Computed values

When rock-salt YbSe is calculated with MS2, the lattice constant a is 5.759 angstrom. In the lab, it shows a = 5.932 Å (diffraction).

We ran r2SCAN + SOC on holes in LaCuO2 [P63/mmc] and found that its Seebeck coefficient at 300 K and a carrier concentration of 1e+18 cm⁻³ is 796 μV K⁻¹, its Seebeck coefficient at 300 K and a carrier concentration of 1e+19 cm⁻³ is 598 μV K⁻¹, its Seebeck coefficient at 300 K and a carrier concentration of 1e+20 cm⁻³ is 402 μV K⁻¹ and its Seebeck coefficient at 300 K and a carrier concentration of 1e+21 cm⁻³ is 223 μV K⁻¹.

We ran r2SCAN on RhPdGa2 [P4/mmm] and found that its bulk resistivity times mean free path along the axis where the product is largest is 13.1 ×10⁻¹⁶ Ω m².

When Tl2Fe(SeO3)2 [C2/m] is calculated with r2SCAN+U+rVV10 shifted to the HSE06 gap, the calculated absorption onset relative to the band gap is 1.23 eV, the lowest photon energy with direct absorption coefficient α_dir ≥ 10 μm⁻¹ is 3.67 eV, the 589 nm absorption coefficient due to k-conserving transitions is 0.070 per μm and the maximum theoretical PV efficiency for a 0.5-micrometer-thick absorber (direct absorption only) is 4.4 %.

When ZnSe (+0.5% uniaxial strain along [110]) is calculated with SCAN, the strain-induced change in total energy is 0.036 meV atom⁻¹ and the uniaxial tensile stress (negative in compression) is 0.404 GPa.

When electrons in Th2Re2Si2C [C2/m] is calculated with r2SCAN + SOC (remark: The undoped crystal's own electrons and holes change the coefficient by 10 μV/K or more up to 10²¹ per cm³ at 300 K, up to 10²¹ at 600 K and up to 10²¹ at 900 K, and the second set's often at heavier doping and lower temperature too. Those values hang on the overlap, and on giving electrons and holes the same relaxation time. r2SCAN can close a real gap. HSE06 gives these bands no gap), the Seebeck coefficient at 300 K and a carrier concentration of 1e+18 cm⁻³ is -9 μV K⁻¹, the Seebeck coefficient at 300 K and a carrier concentration of 1e+19 cm⁻³ is -9 μV K⁻¹, the Seebeck coefficient at 300 K and a carrier concentration of 1e+20 cm⁻³ is -12 μV K⁻¹ and the Seebeck coefficient at 300 K and a carrier concentration of 1e+21 cm⁻³ is -24 μV K⁻¹.

We ran r2SCAN + SOC on SrMnSb2 [P4/nmm] and found that its MCA constant is 0.48 MJ/m³ and its magnetic anisotropy energy (MAE) is 0.33 meV per magnetic atom.

When SrBiCdFeO6 [R3] is calculated with G0W0 from r2SCAN, the energy separation between spin-up and spin-down conduction band edges from one-shot GW on r2SCAN is 0.00 eV and the exchange splitting of the valence band maximum from G₀W₀ on top of r²SCAN is 0.00 eV.

We ran PET-OMat-S (machine-learned potential) on Cd3HgTe4 [R3m] (+2.25% uniaxial strain along [1-100]) and found that its minimum optical phonon frequency ω_min at the Γ point (imaginary modes negative) is 20.18 cm-1.

We ran r2SCAN+rVV10 on orthorhombic Ga2Se3 (at 300 K) and found that its lattice thermal conductivity (κl) along [100] is 12 W/m-K, its κph ∥ b is 5.5 W/m-K and its κL,c is 4.7 W/m-K. In the lab, Ga2Se3 (phase not stated) shows a thermal conductivity of 0.005 W/(cm K) (298 K, lattice part). In the lab, Ga2Se3 (α, F-43m) shows a thermal conductivity of 0.51 W/(m K) (300 K).

When holes in Ba3Al2P4 [Pnma] is calculated with HSE06 + SOC, the Seebeck coefficient at 300 K and a carrier concentration of 1e+18 cm⁻³ is 594 μV K⁻¹, the Seebeck coefficient at 300 K and a carrier concentration of 1e+19 cm⁻³ is 396 μV K⁻¹, the Seebeck coefficient at 300 K and a carrier concentration of 1e+20 cm⁻³ is 207 μV K⁻¹ and the Seebeck coefficient at 300 K and a carrier concentration of 1e+21 cm⁻³ is 53 μV K⁻¹.

When the (001) face of Zn2GeTe4 [I-42m] is calculated with r2SCAN+rVV10, the γ_surf is 0.48 J m-2.

When Zr2TiNi2Pd2As4 [Pm] is calculated with HSE06 + SOC, the undoped Seebeck coefficient along the best-conducting direction at 300 K is 8 μV K⁻¹, the undoped Seebeck coefficient along the best-conducting direction at 600 K is 23 μV K⁻¹, the undoped Seebeck coefficient along the best-conducting direction at 900 K is 33 μV K⁻¹, the zero-doping Seebeck coefficient at 300 K in the second most conductive principal direction is -5 μV K⁻¹, the zero-doping Seebeck coefficient at 600 K in the second most conductive principal direction is -22 μV K⁻¹ and the zero-doping Seebeck coefficient at 900 K in the second most conductive principal direction is -40 μV K⁻¹.

We ran r2SCAN on ScPdPtAu [I-4m2] and found that its calculated band-gap energy (incl. SOC) is 0.00 eV.

We ran r2SCAN on Sc3MnB7 [Cmcm] and found that its Sc 3d projected DOS at the Fermi level (states/eV per Sc atom) is 0.56, its Mn 3d projected DOS at the Fermi level (states/eV per Mn atom) is 0.87 and its B 2p projected DOS at the Fermi level (states/eV per B atom) is 0.079.

When C7H5Br2NO2 [P-1] (at 1 GPa) is calculated with rVV10, the V/N is 11.3 Å³/atom. Experimentally, C7H5Br2NO2 (P-1) at ambient pressure has a volume of 12.35 Å³/atom (293 K, diffraction).

When β-As2Te3 [R-3m] (+1.6% biaxial strain in the (0001) plane, other dimensions held) is calculated with BEEF-vdW, the minimum optical phonon frequency ω_min at the Γ point (imaginary modes negative) is -57.78 cm-1.

When KNdGeS4 [P21] (at 600 K) is calculated with r2SCAN+rVV10, the v_median of heat carriers along the axis of largest κ is 1.7 km s⁻¹ and the median heat-carrier lifetime in the most thermally conductive direction is 3.4 ps.

When Ag2HgSnS2TeSe [Cm] is calculated with HSE06, the formation energy per atom is -0.29 eV/atom.

We ran r2SCAN+rVV10 with HSE06 band edges on the F_S defect in HgCdS2 [Pna21] (site 4a at 0.08 0.62 0.63, in the growth that favours it most) (remark: further charges may be stable) and found that its midgap formation energy is 0.52 eV.

We ran r2SCAN+rVV10 on a-La0.61Si0.2Hf0.14Ta0.05O1.72 (remark: a learned potential made the glass) and found that its isochoric specific heat capacity from harmonic phonons at 100 K is 0.165 kJ/(kg K), its isochoric specific heat capacity from harmonic phonons at 150 K is 0.234 kJ/(kg K), its isochoric specific heat capacity from harmonic phonons at 200 K is 0.283 kJ/(kg K), its isochoric specific heat capacity from harmonic phonons at 250 K is 0.319 kJ/(kg K), its isochoric specific heat capacity from harmonic phonons at 300 K is 0.345 kJ/(kg K) and its isochoric specific heat capacity from harmonic phonons at 400 K is 0.380 kJ/(kg K).

We ran r2SCAN with HSE06 band edges on the O_As defect in AgAl3As2Se2 [P-4m2] and found that its 0–0 transition energy for hole capture starting from charge state 0 is 1.21 eV, its relaxation energy E_rel (hole capture, initial charge 0) is 0.51 eV, its average phonon energy for hole capture in charge state 0 is 32 meV, its lower bound on the electron–phonon coupling strength (Huang–Rhys S) for hole capture at defect charge 0 is 16.0, its classical nonradiative hole-trapping barrier (defect charge 0 before capture) is 0.24 eV and its emission maximum assuming radiative hole capture by a center of charge 0 is 0.70 eV.

When Cs2TlGaCl6 [Fm-3m] is calculated with r2SCAN+rVV10 shifted to the HSE06 gap, the lowest photon energy with direct absorption coefficient α_dir ≥ 10 μm⁻¹ is 3.97 eV, the 589 nm absorption coefficient due to k-conserving transitions is 0.00 per μm and the maximum theoretical PV efficiency for a 0.5-micrometer-thick absorber (direct absorption only) is 0.0 %.

We ran r2SCAN+rVV10 on Ba2AuSi [R3m] and found that its E_hull is 94 meV atom⁻¹, its cohesive energy per atom is 3.83 eV/atom, its crystal density is 5.38 g cm⁻³ and its spin-orbit-corrected formation energy per atom is -0.578 eV/atom.